Simulation summary

When CdI2-type HfS2 (biaxially strained by +1.5% in the (0001) plane) is calculated with HSE06+D3(BJ), the average volume per atom is 21.4 Å^3/atom.

We ran r2SCAN on RuLiF6 (space group No. 149) (ε_biax = +2.4% in the (0001) plane, all other strains zero) and found that its net spin moment is 0.38 Bohr magnetons per atom.

When Mg3Ag4Ge (space group I4/mmm) is calculated with r2SCAN, the imaginary part of the interband dielectric function at 3 eV is 11 and the imaginary part of the interband dielectric function at 5 eV is 2.7.

We ran SevenNet-l3i5+D3(BJ) (machine-learned potential) on CaHgAs (space group C2/m) (remark: without LO-TO splitting) and found that its highest optical phonon frequency at Γ is 184 cm-1.

We ran r2SCAN on Cu2CeLaGe2 (space group No. 164) and found that its reflectance at 450 nm is 39 %, its reflectance at 550 nm is 43 %, its reflectance at 633 nm is 47 % and its reflectance at 650 nm is 49 %.

When ordered Ta0.5Nb2.5Sn (space group No. 115) is calculated with r2SCAN, the ε′(633 nm) is 1.6 and the imaginary relative permittivity (2nk) at 633 nm is 26.

We ran r2SCAN+rVV10 on amorphous Ca40Al33Si27 oxide (remark: a learned potential made the glass) and found that its constant-volume specific heat (harmonic approximation, 500 K) is 0.924 J g⁻¹ K⁻¹ and its constant-volume specific heat (harmonic approximation, 600 K) is 0.968 J g⁻¹ K⁻¹.

We ran r2SCAN on IrIn3Sn (space group C2/m) and found that its bare plasma frequency ω_pl is 4.54 eV, its √⟨v_F²⟩ is 6.18 ×10⁵ m/s, its electrical resistivity times electron MFP is 16.2 ×10⁻¹⁶ Ω m², its minimum plasma energy ħω_p is 3.69 eV, its ħω_p (max) is 5.28 eV and its ρλ product along the best axis is 12.6 ×10⁻¹⁶ Ω m².

When Pt5Ta (space group No. 12) (biaxially strained by +1.5% in the (001) plane) is calculated with PBEsol, the electronic density of states near the Fermi level (within about 0.2 eV) is 0.682 states/eV per atom, the E_strained − E_unstrained is 7.862 meV atom⁻¹ and the average in-plane stress (tensile positive) is 5.347 GPa.

When the (100) surface of L21 SnHfNi2 (top layer a half-occupied layer of Ni, then HfSn) is calculated with r2SCAN, the direction-averaged surface stress (tensile positive) is 1.4 N/m.

Measurements on YSb (cubic, Fm-3m) find a density of 5.97 g/cm³. We ran r2SCAN+rVV10 on CsCl-type YSb (space group No. 221) (remark: elastically unstable) and found that its crystallographic density D_x is 6.45 g/cm^3.

Experimentally, MoS2 (P63/mmc) has a field gradient asymmetry of 0.01 (for Mo, by magic-angle-spinning NMR, on a powder) and a quadrupole coupling of 3.61 MHz (for Mo, for ⁹⁵Mo, by magic-angle-spinning NMR, on a powder). When 3R-MoS2 (space group R3m) is calculated with r2SCAN+rVV10, the EFG V_zz (Mo) is -7.72 ×10²¹ V/m², the asymmetry parameter of the electric field gradient at Mo is 0.00, the Mo NQCC (absolute value) is 4.10 MHz and the max. NQR freq. (Mo) is 1.23 MHz.

When unstrained TiS (P63/mmc) is measured, the volume is 15.18 Å³/atom (diffraction). When NiAs-type TiS (biaxially strained by -2.4% in the (10-10) plane) is calculated with HSE06, the average volume per atom is 14.1 Å^3/atom.

When Sr2AgO2Cl (space group R-3m) is calculated with r2SCAN, the density of states effective mass for electrons is 0.74 m_0, the CB effective density of states at 300 K is 1.6e+19 cm^-3, the energy separation to the next conduction band is 1.65 eV, the hole effective mass is 7.2 m_0, the density-of-states mass m_d* for holes is 27 m_0 and the valence-band effective DOS at 300 K is 3.4e+21 cm^-3.

When ZrFe4Ag (space group F-43m) is calculated with r2SCAN, the reflectance at 450 nm is 50 %, the reflectance at 550 nm is 58 %, the reflectance at 633 nm is 60 % and the reflectance at 650 nm is 60 %.

When CrSb2Se4 (space group No. 12) is calculated with r2SCAN+rVV10, the crystallographic density D_x is 5.69 g/cm^3.